Calculated properties

Task: estimate the DFT (PBEsol) result for MgLaAuP<sub>2</sub> (P3m1).
Answer: lowest optical phonon frequency at Γ (imaginary shown as negative) 72.31 1/cm, average linear CTE at 300 K 13.06 ppm/°C, linear thermal expansivity normal to the c-axis at 300 K 12.20 ppm/°C, CTE ∥ c at 300 K 14.78 ppm/°C, Grüneisen parameter at 300 K 1.822 and C<sub>p</sub>(300 K) 117.65 J/(mol K)

Task: estimate the DFT (PBEsol) result for TaRuAs (F-43m).
Answer: lowest optical phonon frequency at Γ (imaginary shown as negative) 180.6 1/cm, average linear CTE at 300 K 5.628 ppm/°C, Grüneisen parameter at 300 K 1.584, C<sub>p</sub>(300 K) 70.29 J/(mol K), S at 298.15 K 90.96 J/(mol K) and birefringence Δn (n<sub>e</sub> − n<sub>o</sub>) 0.000

Task: estimate the r2SCAN meta-GGA result for Ba<sub>2</sub>RhTaO<sub>6</sub> (Fm-3m).
Answer: lowest optical phonon frequency at Γ (imaginary shown as negative) 125.1 1/cm, average linear CTE at 300 K 7.163 ppm/°C, Grüneisen parameter at 300 K 1.535, C<sub>p</sub>(300 K) 202.3 J/(mol K) and S at 298.15 K 220.8 J/(mol K)

Q: What does DFT (PBEsol) give for Ga<sub>5</sub>P<sub>3</sub>As<sub>2</sub> (I-4m2)?
A: The lowest optical phonon frequency at Γ (imaginary shown as negative) is 59.47 1/cm, the average linear CTE at 300 K is 4.915 ppm/°C, the Grüneisen parameter at 300 K is 0.651, the C<sub>p</sub>(300 K) is 224.8 J/(mol K) and the S at 298.15 K is 296.7 J/(mol K).

Q: What does PET-OMAD-S (machine-learned potential) give for gamma TiAl?
A: The lowest optical phonon frequency at Γ (imaginary shown as negative) is 267.6 1/cm, the average linear CTE at 300 K is 10.23 ppm/°C, the Grüneisen parameter at 300 K is 1.395, the C<sub>p</sub>(300 K) is 45.18 J/(mol K) and the S at 298.15 K is 48.22 J/(mol K).
Measurements on TiAl (δ) find a standard entropy of 52.3 J/(mol K) (298 K). Measurements on TiAl (L1_0, P4/mmm) find a linear thermal expansion coefficient of 11 10⁻⁶/K.

Q: What does PET-OMAD-S (machine-learned potential) give for rhombohedral BaTiO3 (R3m) (at 4 GPa)?
A: The lowest optical phonon frequency at Γ (imaginary shown as negative) is 160.2 1/cm, the average linear CTE at 300 K is 3.942 ppm/°C, the linear thermal expansivity normal to the c-axis at 300 K is 6.299 ppm/°C, the CTE ∥ c at 300 K is -0.771 ppm/°C, the Grüneisen parameter at 300 K is 0.598 and the C<sub>p</sub>(300 K) is 101.35 J/(mol K).
In the lab, BaTiO3 (P4mm) at ambient pressure shows a linear thermal expansion coefficient of 6 10⁻⁶/K (273 to 323 K), a linear thermal expansion coefficient of 6.2 10⁻⁶/K (single crystal, along c, 277 to 293 K) and a heat capacity of 102.5 J/(mol K) (298 K). In the lab, BaTiO3 (tetragonal perovskite, P4mm) at ambient pressure shows a Grüneisen parameter of 1 (293 K). In the lab, BaTiO3 (tetragonal, P4mm) at ambient pressure shows a linear thermal expansion coefficient of 15.7 10⁻⁶/K (single crystal, in the basal plane, 293 K).

Task: estimate the r2SCAN meta-GGA result for BaSnO<sub>3</sub> (Cmcm).
Answer: lowest optical phonon frequency at Γ (imaginary shown as negative) 74.52 1/cm, average linear CTE at 300 K 8.309 ppm/°C, Grüneisen parameter at 300 K 1.425, C<sub>p</sub>(300 K) 103.75 J/(mol K) and S at 298.15 K 113.60 J/(mol K)
In experiments on BaSnO3 (Pm-3m), the linear thermal expansion coefficient is 9.3 10⁻⁶/K (ceramic, 300 to 1773 K, 95% dense, dilatometry).

Q: What does DFT-LDA give for BeTe (P4<sub>2</sub>/mnm)?
A: The lowest optical phonon frequency at Γ (imaginary shown as negative) is 19.05 1/cm, the average linear CTE at 300 K is 5.988 ppm/°C, the Grüneisen parameter at 300 K is 0.692, the C<sub>p</sub>(300 K) is 41.22 J/(mol K) and the S at 298.15 K is 54.00 J/(mol K).
In experiments on BeTe (F-43m), the linear thermal expansion coefficient is 7.66 10⁻⁶/K (300 K, handbook value).

Q: What does DFT (PBEsol) give for Ga<sub>2</sub>BiAs (R3m)?
A: The lowest optical phonon frequency at Γ (imaginary shown as negative) is 39.05 1/cm, the average linear CTE at 300 K is 7.376 ppm/°C, the linear thermal expansivity normal to the c-axis at 300 K is 6.332 ppm/°C, the CTE ∥ c at 300 K is 9.464 ppm/°C, the Grüneisen parameter at 300 K is 0.776 and the C<sub>p</sub>(300 K) is 96.16 J/(mol K).

Q: What does PET-OMAD-S (machine-learned potential) give for GaAl<sub>3</sub>Sb<sub>3</sub>As (Pm)?
A: The lowest optical phonon frequency at Γ (imaginary shown as negative) is 47.47 1/cm, the average linear CTE at 300 K is 4.449 ppm/°C, the Grüneisen parameter at 300 K is 0.509, the C<sub>p</sub>(300 K) is 183.76 J/(mol K) and the S at 298.15 K is 264.64 J/(mol K).

Q: What does PET-OMAD-S (machine-learned potential) give for CuNbAl<sub>2</sub> (P4/mmm)?
A: The lowest optical phonon frequency at Γ (imaginary shown as negative) is 128.8 1/cm, the average linear CTE at 300 K is 13.45 ppm/°C, the linear thermal expansivity normal to the c-axis at 300 K is 11.64 ppm/°C, the CTE ∥ c at 300 K is 17.06 ppm/°C, the Grüneisen parameter at 300 K is 2.082 and the C<sub>p</sub>(300 K) is 92.44 J/(mol K).

Q: What does r2SCAN meta-GGA give for SrMg<sub>5</sub>Sb<sub>4</sub> (P-3m1)?
A: The lowest optical phonon frequency at Γ (imaginary shown as negative) is 43.91 1/cm, the average linear CTE at 300 K is 17.05 ppm/°C, the Grüneisen parameter at 300 K is 1.611, the C<sub>p</sub>(300 K) is 242.7 J/(mol K) and the S at 298.15 K is 377.8 J/(mol K).